Computed values

| Crystal | Symmetry | System | experiment | Functional | Remark | Result |
|---|---|---|---|---|---|---|
| B2 NiAl | Pm-3m | - | volume = 11.96 Å³/atom (diffraction) | rVV10+SOC | - | V/N 12.2 Å^3/atom |
| tetragonal BaAgSn$_{3}$ | I4mm, no. 107 | - | - | AM05 | without LO-TO splitting | highest Γ-point phonon frequency 168 1/cm |
| calcium carbonate-IIIb | P-1, no. 2 | - | CaCO3 (R-3c): size of the birefringence = 0.172 (chalk pigment); CaCO3 (calcite, R-3c): electronic permittivity = 2.182 (along c, extrapolated from visible refractive index, refractive index dispersion), refractive index = 1.601 (single crystal, at 589 nm, mean of principal indices) | HSE06 | - | high-frequency dielectric constant ε$_{∞}$ 2.64; refractive index (RI) 1.62; birefringence Δn 0.173; optical reflectivity at photon energies below E$_{g}$ 0.056; electronic polarizability 4.92 Å³ per formula unit |
| orthorhombic Hf$_{4}$PdZn | Cmmm, no. 65 | - | - | r²SCAN | - | shear modulus μ 57.2 GPa; elastic modulus (E) 150 GPa; Poisson's ratio 0.31; density 12.6 g/cm^3; bulk modulus (K) 130 GPa; universal anisotropy factor A$_{U}$ 0.62 |
| La2MgCo5B2 | P4/mbm | - | - | r²SCAN | - | V/N 14.1 Å^3/atom |
| Rb3Ce2YTe6 | C2/m | - | - | HSE06 | - | theoretical minimum direct band gap 2.65 eV |
| monoclinic CaCuGe$_{2}$O$_{6}$ | C2/c, no. 15 | - | - | r2SCAN+U | - | T$_{N}$ 10 K; mean-field estimate of the ordering temperature 16 K; Weiss constant θ -15 K; magnon band width 8.6 meV; maximum spin-wave velocity 5.0 km s⁻¹; minimum magnon velocity v$_{min}$ 2.2 km s⁻¹ |
| trigonal ordered ZrS$_{0.5}$SeTe$_{0.5}$ | P3m1, no. 156 | - | - | r2SCAN+rVV10 | without LO-TO splitting | highest Γ-point phonon frequency 302 1/cm |
| monoclinic YAgCd | C2/m, no. 12 | - | - | GGA-PBEsol | without LO-TO splitting | highest Γ-point phonon frequency 186 1/cm |
| PbYCuSe2S | Cmcm | - | - | r²SCAN | - | average electron effective mass 0.70 m_e |
| (110) tetragonal HfZrBi surface | I4mm, no. 107 | slab thickness = 5.3 Å | - | MACE-MPA-0 (machine-learned potential) | - | surface formation energy 0.90 J/m2 |
| orthorhombic ordered YSBr$_{0.5}$Cl$_{0.5}$ | Pmm2, no. 25 | - | - | r2SCAN+SOC | - | r2SCAN band gap with spin-orbit coupling 3.25 eV |
| CeMo2Si2C | P4/mmm | - | - | r²SCAN | - | EFG V$_{zz}$ (Mo) 15.5 ×10²¹ V/m²; molybdenum electric field gradient (EFG) asymmetry parameter 0.70; abs(C$_{Q}$) for Mo 8.26 MHz; highest pure quadrupole resonance frequency of molybdenum 2.30 MHz; EFG V$_{zz}$ (Si) 1.45 ×10²¹ V/m²; silicon electric field gradient (EFG) asymmetry parameter 0.00 |
| tetragonal In$_{4}$BiSb$_{2}$Se | I-42m, no. 121 | +1% (100) biaxial strain | - | GGA-PBEsol | - | V/N 35.4 Å^3/atom |
| monoclinic ordered Cs$_{1.5}$Rb$_{0.5}$TlInTe$_{2}$ | Pm, no. 6 | - | - | evGW0@r2SCAN | - | theoretical bandgap 1.98 eV |
| Ag3BiTe3 | R-3 | - | - | r2SCAN+rVV10 | - | high-frequency edge of the phonon DOS 143 1/cm; highest LO phonon frequency at Γ 140 1/cm; DOS-weighted average phonon frequency ω$_{av}$ 81 1/cm; first-moment Debye temperature 155 K; largest frequency gap in the phonon band structure 0 1/cm; zero-point vibrational energy 15.1 meV/atom |